rhombohedral NaAg2CrBr6 (No. 146) by HSE06 hybrid DFT → highest Cr on-site moment magnitude within atom-centered spheres 2.94 μ_B
monoclinic Mn3OF5 (No. 12) by HSE06 hybrid DFT → highest Mn on-site moment magnitude within atom-centered spheres 4.26 μ_B
monoclinic Ca2FePtO6 (No. 14) by HSE06 hybrid DFT → highest Fe on-site moment magnitude within atom-centered spheres 3.97 μ_B, highest Pt on-site moment magnitude within atom-centered spheres 0.34 μ_B, highest O on-site moment magnitude within atom-centered spheres 0.18 μ_B
Ac4NiAl3O12 (I4/mmm) by HSE06 hybrid DFT → highest Ni on-site moment magnitude within atom-centered spheres 0.92 μ_B
rhombohedral Fr3Ru2O8 (No. 166) by HSE06 hybrid DFT → highest Ru on-site moment magnitude within atom-centered spheres 0.62 μ_B, highest O on-site moment magnitude within atom-centered spheres 0.15 μ_B
orthorhombic BaCu2Si2O7 (No. 62) by HSE06 hybrid DFT → highest Cu on-site moment magnitude within atom-centered spheres 0.74 μ_B [lab value: ordered moment 0.15 μB (orthorhombic, single crystal, for Cu, 1.5 K, neutron diffraction)]
monoclinic PbMn2I6 (No. 12) by HSE06 hybrid DFT → highest Mn on-site moment magnitude within atom-centered spheres 4.64 μ_B
monoclinic Ag2PbNiCl8 (No. 10) by HSE06 hybrid DFT → highest Ni on-site moment magnitude within atom-centered spheres 1.67 μ_B, highest Ag on-site moment magnitude within atom-centered spheres 0.25 μ_B, highest Cl on-site moment magnitude within atom-centered spheres 0.16 μ_B
rhombohedral Rb3KVCl6 (No. 167) by HSE06 hybrid DFT → highest V on-site moment magnitude within atom-centered spheres 2.53 μ_B
monoclinic C15H17CuN5O (No. 4) by HSE06 hybrid DFT → highest Cu on-site moment magnitude within atom-centered spheres 0.67 μ_B
Ge2MoF8 (P-1) by HSE06 hybrid DFT → highest Mo on-site moment magnitude within atom-centered spheres 1.07 μ_B
tetragonal CoF2 (No. 136) by HSE06 hybrid DFT → highest Co on-site moment magnitude within atom-centered spheres 2.65 μ_B [lab value: ordered moment 2.57 μB (for Co, at a low temperature)]
CaNiPtO4 (Imma) by HSE06 hybrid DFT → highest Ni on-site moment magnitude within atom-centered spheres 1.71 μ_B
orthorhombic SrAcCoO4 (No. 40) by HSE06 hybrid DFT → highest Co on-site moment magnitude within atom-centered spheres 2.01 μ_B
orthorhombic Fr3TiF6 (No. 71) by HSE06 hybrid DFT → highest Ti on-site moment magnitude within atom-centered spheres 0.72 μ_B
trigonal TlMgUCl6 (No. 163) by HSE06 hybrid DFT → highest U on-site moment magnitude within atom-centered spheres 2.72 μ_B